Crystal  Space group  Case  experimental value  Functional  Result
TlRbTe2  P63/mmc  with the lattice vectors of RbBiTe2  -  PBEsol  mean distance to the nearest neighbour 3.245 Å; mean distance from the Tl site to its 6 nearest neighbours 3.102 Å
SbPO4  P21/m  2D form, 1L  -  MACE-MPA-0+D3(BJ) (machine-learned potential)  cleavage energy 0.6 J/m²
TaYbSr2O6  P21/c  -  -  r²SCAN  energy of formation -3.4 eV per atom
NaCl-type ScSb  -  at 3 GPa  ScSb (Fm-3m) at ambient pressure: volume = 25.05 Å³/atom (diffraction)  PET-OMAD-S (machine-learned potential)  volume 23 Å³ per atom